First-principles data

| formula | space group | case | method | remark | result | experiment |
|---|---|---|---|---|---|---|
| ScTlF₆ | R-3 | constrained to the InTlF₆ lattice | ωB97X | - | calculated direct band gap 11.54 eV | - |
| Cs₂Ac₂ZrSe₆ | C2/m | N_{Se}, 4i site at (0.23, 0, 0.31), under the growth conditions most favorable for the defect | r2SCAN+rVV10 with HSE06 band edges | - | energy of formation for net charge +2 with the electron chemical potential at the VBM 1.96 eV; energy of formation for net charge +1 with the electron chemical potential at the VBM 2.27 eV; energy of formation for net charge 0 with the electron chemical potential at the VBM 2.73 eV; energy of formation for net charge -1 with the electron chemical potential at the VBM 3.47 eV | - |
| silver(I) nitrate | R3c | - | GW (G0W0 from r2SCAN) | - | calculated energy gap 4.42 eV | - |
| MnIr₅ | Amm2 | - | DFT (r2SCAN) | - | DOS at EF 0.96 per eV per atom | - |
| Cs₂PuO₂F₄ | C2/m | - | r2SCAN shifted to the HSE06 gap | - | index of refraction at 589 nm for light polarized 36° from the c-axis 1.55; refractive index for 589 nm light polarised parallel to the b-axis 1.57; index of refraction at 589 nm along a principal axis tilted 37° from a 1.74 | - |
| ScMnRhSi₂ | I-4m2 | - | DFT (r2SCAN) | - | electric field gradient Vzz at Sc -0.68 ×10²¹ V/m²; asymmetry parameter η of the Sc EFG tensor 0.51; abs(CQ) for Sc 3.59 MHz; highest-frequency Sc NQR line 0.749 MHz; electric field gradient Vzz at Mn 1.64 ×10²¹ V/m²; asymmetry parameter η of the Mn EFG tensor 0.67 | - |
| Sc₆Ni₃PtCu₆ | P-6 | - | DFT (r2SCAN) | - | volume 16.0 Å^3/atom | - |
| Y7B3 | Cmcm | - | DFT (r2SCAN) | - | formation energy per atom -0.21 eV/atom | - |
| YIn₃S₆ | R3 | - | the study of doping limits (r2SCAN, against HSE06's band edges) | - | n-type doping limit (E_CBM − EF) -0.46 eV; p-type Fermi-level pinning energy above the valence-band maximum 0.86 eV | - |
| Mn₂Ga₂S₅ | P-3m1 | - | GW (G0W0 from r2SCAN) | - | calculated energy gap 1.59 eV | band gap = 1.58 eV (powder, diffuse reflectance) |
| Au₃GeP₇ | P2₁/m | conduction electrons | HSE06+SOC | - | highest power factor normalised by the relaxation time at 300 K 3.7 ×10¹⁰ W/(m K² s); highest power factor normalised by the relaxation time at 600 K 11 ×10¹⁰ W/(m K² s); highest power factor normalised by the relaxation time at 900 K 18 ×10¹⁰ W/(m K² s) | - |
| HgZnSeTe | P3m1 | (11-20) slab, film thickness 10.7 Å | DFT (PBEsol) | - | calculated energy gap 0.79 eV | - |
| MgMnP | P4/nmm | (1 0 0) slab, film thickness 5.6 Å | hybrid DFT (HSE06) | - | electronic density of states near the Fermi level (within about 0.2 eV) 0.128 states/eV per atom; spin polarisation in the vicinity of the Fermi level 64.59 %; maximum local spin moment 4.041 μ_B | - |
| Pd2Au5Ga | Pbam | - | DFT (r2SCAN) | - | partial DOS of Pd 4d states at EF per eV and Pd atom 0.24; partial DOS of Au 5d states at EF per eV and Au atom 0.072; partial DOS of Ga 4s states at EF per eV and Ga atom 0.12; partial DOS of Ga 4p states at EF per eV and Ga atom 0.32 | - |
| ZnO | - | Fe migration by the interstitial mechanism, wurtzite, charge +2, unpaired electrons: 4 | RPA+ on r2SCAN's orbitals | this method missed its lab check | barrier height for (0 0 1) in-plane migration 0.55 eV | - |
| zircon-type ZrSiO₄ | - | - | DFT (r2SCAN) | - | phononic thermal conductivity κph parallel to the crystallographic a axis at 300 K from the BTE at the r2SCAN level 20.20 W/m-K; κ_lat,b (300 K, BTE, r2SCAN) 20.20 W/m-K; lattice thermal conductivity along the c axis at 300 K (BTE, r2SCAN) 24.16 W/m-K; phonon MFP at 50% of cumulative κL at 300 K from the Boltzmann transport equation with r2SCAN 54.7 nm; average lattice thermal conductivity κL at 300 K without isotope scattering (Boltzmann transport equation, r2SCAN) 21.94 W/m-K; four-phonon scattering fraction for heat-carrying modes at 300 K from the Boltzmann transport equation with r2SCAN 4.0 % | thermal conductivity = 0.0401 W/(cm K) (zircon, single crystal, in the basal plane, 318.7 K, natural crystal with some impurity), thermal conductivity = 4.05 W/(m K) (zircon, single crystal, along c, 311 K, natural mineral, high vacuum apparatus) |
| YAuZn | Pnma | - | DFT (r2SCAN) | - | D(EF) with spin-orbit interaction 0.56 per eV per atom | - |
| low-temperature monoclinic barium bismuth oxide | P2₁/c | (1 0 0) slab | DFT (r2SCAN) | - | specific surface energy 0.70 J m-2 | - |
| CuScHfSe₄ | Imma | Sc_{Hf}, optimal growth conditions for forming the defect | r2SCAN with HSE06 band edges | - | formation energy (EF = Eg/2) -0.02 eV | - |
| FrUCl6 | R-3m | - | r2SCAN+U | - | formation energy per atom -2.04 eV/atom | - |
| InAlP2 | R3m | - | r2SCAN+D3(BJ)+SOC | - | volume 22.7 Å^3/atom | - |
| Pb₂Sn₄Se₅Te | P3m1 | - | DFT (r2SCAN) | - | unit cell dimension a 4.327 angstrom; c 21.51 angstrom; volumetric mass density 6.720 g/cm3; avg. NN distance rNN 2.973 angstrom | - |
| Cd₃BeTe₄ | P-43m | Li_{Cd} | hybrid DFT (HSE06) | - | trap level Et − Ev (0/−) 0.13 eV; trap depth Ec − Et (0/−) 1.97 eV | - |
| LiPbAcS₃ | P2₁/m | - | r2SCAN+rVV10 | - | hole effective mass mh* at 2° from [100] 0.62 m_0; hole effective mass along the b axis 0.65 m_0; hole effective mass mh* at 2° from the (001) normal 1.9 m_0 | - |
| Ca2HfIr4Ge3 | P-4m2 | - | DFT (r2SCAN) | - | average atomic basin volume of calcium from Bader analysis 13.2 Å^3; average atomic basin volume of hafnium from Bader analysis 14.1 Å^3; average atomic basin volume of iridium from Bader analysis 24.5 Å^3; average atomic basin volume of germanium from Bader analysis 16.2 Å^3 | - |
| In2TaF8 | P-1 | - | r2SCAN+rVV10 | - | formation energy per atom -2.90 eV/atom | - |
| Tb₃NiSi₂ | Pnma | (0 0 1) slab, Tb-terminated, with Si beneath | DFT (r2SCAN) | - | workfunction 3.48 eV | - |
| BiCuO3 | P21/c | - | r2SCAN shifted to the HSE06 gap | - | refractive index n (λ → ∞) 2.59; electronic dielectric constant 6.72; real part of the complex refractive index at 589 nm 3.06; long-wavelength birefringence 0.231; birefringence at 589 nm 0.181; threshold energy for direct absorption of 1 per micrometer 2.16 eV | - |
| NiSn | P6₃/mmc | - | BEEF-vdW | - | lowest zone-center optical phonon frequency (negative if imaginary) 126.3 cm⁻¹ | - |
| ordered Zr₀.₅Ti₂.₅S₄ | Cmmm | - | GFN1-xTB (tight binding) | - | volume 17.3 Å^3/atom | - |
| ordered Ga₀.₅Al₀.₅P | R-3m | (11-20) slab, film thickness 9.6 Å | hybrid DFT (HSE06) | - | avg. NN distance rNN 2.277 angstrom; slab thickness between the outermost nuclei 8.088 angstrom; smallest interatomic separation 2.180 angstrom | - |
| zinc-blende gallium(III) nitride | F-43m | Fe_{Ga}, optimal growth conditions for forming the defect | r2SCAN with HSE06 band edges | - | energy of formation for net charge +3 with the electron chemical potential at the VBM 1.14 eV; energy of formation for net charge +2 with the electron chemical potential at the VBM 0.72 eV; energy of formation for net charge +1 with the electron chemical potential at the VBM 0.78 eV; energy of formation for net charge 0 with the electron chemical potential at the VBM 1.45 eV; energy of formation for net charge -1 with the electron chemical potential at the VBM 4.50 eV | - |